Calculated properties

revPBE predicts that B19 TiPd in Pmma has a lattice constant a of 4.619 Å, a lattice constant b of 2.818 Å and a lattice constant c of 4.927 Å. In the lab, it shows a = 4.55 Å (powder, X-ray diffraction, on the paper's own axes). r2SCAN+rVV10 gives CaY₂Se₄ in #74 a gap slope with pressure of -50.5 meV/GPa, a calculated gap slope with log volume of 2.41 eV, a calculated least direct gap slope with log volume of 2.41 eV and a hydrostatic bulk modulus of 47.7 GPa. DD-PBE0 predicts that yellow HgI₂ in #36 has a calculated smallest direct gap of 3.922 eV. Experimentally, HgI2 (red tetragonal, P42/nmc) has a band gap of 2.1 eV (300 K). r2SCAN predicts that Na₂TiF₆ in #150 has a gap slope with pressure of 24.0 meV/GPa, a calculated gap slope with log volume of -0.83 eV, a calculated least direct gap slope with log volume of -1.00 eV and a hydrostatic bulk modulus of 34.4 GPa. r2SCAN predicts that PdPt3Ag4 in C222 has a density of 14.48 g/cm³, a mean distance to the nearest neighbour of 2.800 Å, a lattice constant a of 5.726 Å, a lattice constant b of 7.859 Å, a lattice constant c of 5.725 Å and a mean distance from Pd to its 12 nearest neighbours of 2.837 Å. PET-OMAD-S (machine-learned potential) predicts that CaPdCu4 in F-43m has a volume of 14 Å³ per atom. r2SCAN predicts that Nb2Rh2InBi in I-42d has a distance to the next valence band of 0.00 eV. PBEsol predicts that Fe₆SnPb₅ in #44 has a net moment of 1.1 μB per atom. r2SCAN gives Y₂CoCu₃Ga₄ in #115 a states at the Fermi level per eV per atom of its element (Y 4d) of 0.68, a states at the Fermi level per eV per atom of its element (Co 3d) of 0.53, a states at the Fermi level per eV per atom of its element (Cu 3d) of 0.096, a states at the Fermi level per eV per atom of its element (Ga 4s) of 0.030 and a states at the Fermi level per eV per atom of its element (Ga 4p) of 0.34. PBEsol+D3(BJ) predicts that KAuCl₂ in #166 (remark: doubtful: it relaxed to a cell whose proportions differ from the given one's by over 8%) has a lowest optical phonon at the zone centre (negative if imaginary) of 74.87 cm⁻¹. r2SCAN predicts that V6CoIr in Pm-3 has a mean Bader basin volume (V) of 10.8 Å³, a mean Bader basin volume (Co) of 16.4 Å³ and a mean Bader basin volume (Ir) of 22.2 Å³. r2SCAN with HSE06 band edges predicts that the Sr/Ge(111) interface (remark: this method failed a lab check: a barrier's change between two nitrides or other such compounds on Si or Ge) has an electron barrier of 0.648 eV and a hole barrier of 0.00486 eV. PBEsol gives PdNi₂Sn in #123 an energy of formation of -0.3 eV per atom. r2SCAN predicts that Ba₃Ga₃TaSi₂O₁₄ in #150 has a largest Pockels coefficient of 1.11 pm/V, a largest n3r of 6.55 pm/V and a largest n3r over the permittivity along the field of 0.57 pm/V. r2SCAN+rVV10 predicts that C₁₆H₁₂CdN₁₀S₂ in #2 has an elastic constant (C45) of -1.0 GPa, an elastic constant (C46) of 0.4 GPa and an elastic constant (C56) of 0.0 GPa. G0W0@r2SCAN, with spin-orbit coupling where it matters, at 300 K predicts that ScAl3N4 in Amm2 has a density-of-states mass of the holes by G0W0 of 7.50 mₑ. r2SCAN with HSE06 band edges gives a vanadium-on-lanthanum substitution in BaLa₂O₄ in #227 (remark: further charges may be stable) a unpaired electrons (charge +2) of 0.00, a unpaired electrons (charge +1) of 1, a unpaired electrons (charge 0) of 2, a unpaired electrons (charge -1) of 3 and a unpaired electrons (charge -3) of 3. phonons at Γ and the response to a field (r2SCAN+rVV10) gives HgCd7Te8 in F-43m a static permittivity, as AMSET was given it of 11.7 and a polar phonon's effective energy of 17 meV. HISS predicts that a potassium-on-strontium substitution in SrWO₄ in #15 (site fraction 1/4) has a calculated widest gap near the Fermi level of 5.481 eV, a calculated gap between filled and empty levels of 0.558 eV, a net spin moment of the cell of 1 μB and a largest spin moment on one atom of 0.400 μB. r2SCAN+rVV10 predicts that Rb2Ag2ZrSe2S2 in C2 has an electron density of states mass of 0.41 m_e, an effective density of conduction states at 300 K of 6.6e+18 per cm³, a distance to the next conduction band of 0.62 eV, a hole mass of 0.90 m_e, a hole density of states mass of 2.5 m_e and an effective density of valence states at 300 K of 9.8e+19 per cm³. r2SCAN+U gives ZnNiFe₄O₈ in #160 a shear modulus of 74.5 GPa, a Young's modulus of 198 GPa, a Poisson ratio of 0.33, a density of 5.32 g/cm³, a hydrostatic bulk modulus of 190 GPa and a universal anisotropy index of 0.30. In the lab, Zn0.5Ni0.5Fe2O4 (alloy, spinel, Fd-3m) shows a density of 5.35 g/cm³ (ceramic, 298 K, X-ray density, X-ray diffraction). r2SCAN gives Mg2LaAgF8 in I4/mmm a lowest optical phonon at the zone centre (negative if imaginary) of -189.0 cm⁻¹, a mean electronic relative permittivity of 2.454, a long-wavelength refractive index (mean over directions) of 1.566 and a birefringence (extraordinary less ordinary index) of 0.014. MACE-MPA-0 (machine-learned potential) gives Cs₂LiAgThO₄ in #8 (constrained to the Rb₂LiAgThO₄ lattice) a lowest optical phonon at the zone centre (negative if imaginary) of 49.83 cm⁻¹. r2SCAN gives RbBiIF₃ in #12 an electrons per atom (filled shells, I 5p) of 5.5, a band centre from the valence band top (filled shells, I 5p) of -0.87 eV, an electrons per atom (filled shells, F 2p) of 5.6 and a band centre from the valence band top (filled shells, F 2p) of -4.00 eV.